r2SCAN run on Co2NaSe2 (space group I4/mmm, no. 139) finished: cell volume per atom = 19 Å³ per atom
SCAN+rVV10 run on ReS3SeV (space group P3m1, no. 156) finished: cell volume per atom = 18 Å³ per atom
r²SCAN+rVV10 run on GaOSr3 (space group Pm-3m, no. 221) finished: cell volume per atom = 27 Å³ per atom
r2SCAN run on Bi4Cu3O14V2 (space group P-1, no. 2) finished: cell volume per atom = 13 Å³ per atom; vs experiment: volume = 13.40 Å³/atom (293 K, diffraction)